Formula; Space group; experiment; Functional; R2SCAN gap with the coupling [eV]
Rb2SbTl; P2_1/m; -; r2SCAN + spin-orbit coupling; 0.62
Br2CsISn; P4/mmm; Br2CsISn (alloy, Pm-3m): band gap = 1.65 eV (optical absorption onset); r2SCAN + spin-orbit coupling; 0.00
BiH4Cl; P21/m; -; r2SCAN + spin-orbit coupling; 0.00
BLaO12S3; C2/c; -; r2SCAN + spin-orbit coupling; 5.25